Computed values

Formula & Symmetry & Case & Method & Calculated band gap [eV] & lab value \\
\hline
Hg$_{3}$STe$_{2}$ & P3m1 & with the lattice vectors of Cd$_{3}$STe$_{2}$ & HSE06 & 0.00 & - \\
tetragonal chromium monoboride & I4$_{1}$/amd & pressurized to 15 GPa & MVS & 0.00 & CrB (orthorhombic, Bf type, Cmcm) at ambient pressure: band gap 0 eV (metallic, no gap) \\
HfZrVS$_{6}$ & P312 & - & sX-LDA & 0.00 & - \\
Mg$_{4}$CdSe$_{5}$ & R3m & - & DD-r2SCANH with spin-orbit coupling & 3.35 & - \\
C$_{12}$H$_{11}$NO$_{2}$S$_{2}$ & P$\bar{1}$ & - & HSE06 & 3.54 & - \\
Ta$_{2}$Mo$_{9}$ & P$\bar{1}$ & (100) surface plane, 15.5 Å thick layer & HISS+SOC & 0.00 & - \\
ZnGaCr4S8 & F-43m & - & r2SCAN & 0.00 & - \\
Li2PtH6 & Fm-3m & (111) surface, 15.3 Å film & HSE06 & 4.15 & - \\
ZrTi2GeO8 & Pmmm & - & SOGGA11-X & 5.10 & - \\
Ag$_{2}$SiO$_{3}$ (silver metasilicate) & P2$_{1}$2$_{1}$2$_{1}$ & - & HSE06 & 2.15 & - \\
CaCuAl4 & Cmcm & - & r2SCAN & 0.00 & - \\
eulytite (bismuth orthosilicate) & - & - & HSE06 & 5.33 & optical gap 4.35 eV (single crystal, transmission cut-off wavelength) \\
MgPd$_{5}$Si$_{2}$ & Immm & - & r2SCAN & 0.00 & - \\
Y$_{4}$Ta$_{2}$Sn$_{3}$C$_{3}$ & C2/c & - & r2SCAN & 0.00 & - \\
MgScNO & Pbcm & pressurized to 1.5 GPa & r2SCAN & 1.91 & - \\
chalcopyrite ZnSnP2 & I-42d & at 2 GPa & r2SCAN & 1.40 & ZnSnP2 (chalcopyrite, I-42d) at ambient pressure: band gap 1.64 eV (photoelectrochemical measurement) \\
GePtS$_{3}$Se & Pm & with the lattice vectors of ZrPtS$_{3}$Se & SCAN+rVV10 & 1.22 & - \\
Li$_{2}$PaZrS$_{4}$ & P2/m & - & HSE06 & 0.00 & - \\
C$_{5}$H$_{5}$BO$_{4}$ & P2$_{1}$/c & - & vdW-DF & 2.55 & - \\
YFeIn5 & P4/mmm & - & HSE06 & 0.00 & - \\
Ta$_{3}$Ni$_{5}$Sb$_{5}$ & C2 & - & HSE06 & 0.76 & - \\
tetragonal scheelite BVO & I4$_{1}$/a & - & HSEsol & 3.29 & - \\
alpha-silver aluminum oxide & - & (10$\bar{1}$0) plane strained biaxially by +0.75% & PBEsol & 1.40 & unstrained AgAlO2 (3-layer polytype, R-3m): band gap 3.2 eV (powder, diffuse reflectance) \\
Na$_{2}$CdTiO$_{4}$ & I$\bar{4}$ & - & HSE06 & 4.34 & - \\
CuHg$_{2}$AlSe$_{2}$S$_{2}$ & Fmm2 & - & mBJ & 0.68 & - \\
Sr$_{2}$BiAlO$_{6}$ & P2$_{1}$/c & - & HSE06 & 2.39 & - \\
V$_{4}$CN$_{3}$ & Pmm2 & with the lattice vectors of Ta$_{4}$CN$_{3}$ & LAK & 0.00 & - \\
La2PuO6 & Immm & - & HSE06 & 1.79 & - \\
BaLaThCuAu$_{2}$Bi$_{4}$ & Cc & - & r2SCAN+rVV10 & 0.36 & - \\
RbNa$_{2}$TcO$_{4}$ & I$\bar{4}$ & - & HSE06 & 2.30 & - \\
LaIrH6 & R-3m & - & BLYP & 2.60 & - \\
Cs$_{3}$Rb$_{2}$AtO$_{6}$ & C2/m & - & HSE06 & 2.61 & - \\